Crystal & Symmetry & Case & Functional & Remark & Result & expt. \\
\hline
triclinic CdHg$_{5}$S$_{4}$Se$_{2}$ & P1 & - & rVV10 & - & direction-averaged hole mass m$_{h}$ (harmonic mean) 0.834 m₀; polycrystalline shear modulus in the Voigt-Reuss-Hill approximation 14.08 GPa; VRH Young's modulus 36.36 GPa; maximum zone-centre vibrational frequency of the computational cell 320.6 cm⁻¹; enthalpy of mixing ΔH$_{mix}$ from the C2 end members Hg$_{3}$S$_{2}$Se and Cd$_{3}$S$_{2}$Se 2.302 meV per atom; Poisson's ratio (Voigt–Reuss–Hill average) 0.291 & - \\
tetragonal Cu$_{2}$Ni$_{5}$Sb & I4/mmm & - & r2SCAN+rVV10 & - & formation energy -0.03 eV atom⁻¹ & - \\
tetragonal Cr$_{2}$Ta$_{5}$V & I4/mmm & (110) in-plane biaxial strain of +4.5% & HSE06 & - & electronic DOS in a window of about ±0.2 eV centered on the Fermi energy 0.841 states/eV per atom; elastic strain energy 62.57 meV per atom; average in-plane stress (σ$_{xx}$ + σ$_{yy}$)/2 (tensile > 0) 14.12 GPa & - \\
Pb4SnTe5 & I4/mmm & - & rMGGAC & - & calculated bandgap energy 0.92 eV & Pb0.8Sn0.2Te (alloy, Fm-3m): band gap = 0.21 eV (300 K, p-type, near-surface region, from extrapolation of capacitance curve, electrolyte capacitance-voltage) \\
triclinic CNb$_{3}$Ti$_{2}$ & P$\bar{1}$ & - & r²SCAN & - & density 6.86 g/cm³; energy relative to the most stable decomposition products 27 meV per atom; E$_{coh}$ per atom 6.40 eV atom⁻¹ & - \\
KTbS2 & R-3m & at 300 K & r2SCAN+rVV10 & - & frequency below which phonons contribute 50% of κ$_{L}$ 65 cm⁻¹; frequency below which phonons contribute 90% of κ$_{L}$ 126 cm⁻¹ & - \\
triclinic Ca$_{3}$Ga$_{3}$N$_{5}$ & P$\bar{1}$ & - & HSE06 & - & calculated min. direct gap 2.91 eV; calculated SOC-corrected band gap 2.91 eV & - \\
triclinic C$_{15}$H$_{12}$N$_{4}$ & P$\bar{1}$ & - & r2SCAN+rVV10 & - & energy above the convex hull 247 meV per atom; E$_{coh}$ per atom 5.19 eV atom⁻¹; density 1.39 g/cm³ & - \\
hexagonal Ge$_{2}$Mn$_{3}$Sr & P6$_{3}$/mmc & - & r²SCAN & - & net magnetization 0.34 T; spin polarization at E$_{F}$ 4 % & - \\
orthorhombic FeMg$_{2}$O$_{4}$ & Cmmm & - & r2SCAN+U & - & mean atomic volume 10.2 A^3/atom & - \\
(31$\bar{1}$)-oriented monoclinic CuMnO$_{2}$ surface & C2/m & top layer CuMnO$_{2}$, then CuMnO$_{2}$ & r2SCAN+U & - & onset of empty surface states below the bulk CB edge 0.37 eV; tensile surface stress τ averaged over in-plane directions -0.1 N/m & - \\
Pd3Pb & Pm-3m & - & r2SCAN+D4 & - & formation energy -0.33 eV atom⁻¹ & formation enthalpy = -118.4 kJ/mol (high-temperature direct synthesis calorimetry) \\
tetragonal ordered MnIn$_{0.2}$Al$_{0.8}$ & P4/mmm & - & BLYP & - & electronic DOS in a window of about ±0.2 eV centered on the Fermi energy 0.529 states/eV per atom; DOS spin polarization near E$_{F}$ -35.49 %; maximum local spin moment 2.418 μ_B & - \\
tetragonal AsLa$_{5}$NSb$_{2}$ & P4/mmm & - & r2SCAN+rVV10 & - & mean atomic volume 29.9 A^3/atom & - \\
AlB2-type B$_{2}$Ti & - & - & r2SCAN + spin-orbit coupling & The undoped crystal's own electrons and holes change the coefficient by 10 μV/K or more up to 10²¹ per cm³ at 300 K, up to 10²¹ at 600 K and up to 10²¹ at 900 K, and the second set's often at heavier doping and lower temperature too. Those values, of which some even have their sign reversed, hang on the overlap, and on giving electrons and holes the same relaxation time. r2SCAN can close a real gap & intrinsic Seebeck coefficient along the a axis at room temperature -17 μV/K; intrinsic Seebeck coefficient along the a axis at 600 K -33 μV/K; intrinsic Seebeck coefficient along the a axis at 900 K -42 μV/K; undoped thermopower at room temperature with ∇T along c -20 μV/K; undoped thermopower at 600 K with ∇T along c -40 μV/K; undoped thermopower at 900 K with ∇T along c -54 μV/K & - \\
tetragonal CsFI & I4/mmm & - & PBEsol & - & frequency of the lowest Γ-point optical mode (negative values denote imaginary frequencies) 31.76 cm⁻¹; relative permittivity ε$_{r}$ (electronic contribution, averaged over directions) 3.241; polarization-averaged long-wavelength refractive index 1.800 & - \\